a Pourbaix diagram (r2SCAN, with tabulated energies of ions and oxides) run on monoclinic Co₆Al₁₉ in C2/m, #12, pH: 7 finished: aqueous decomposition free energy ΔG_pbx at 0 V and pH 7 = 3.14 eV atom⁻¹, proportion of atoms other than O and H forming aqueous or gaseous species at 0 V and pH 7 = 24 %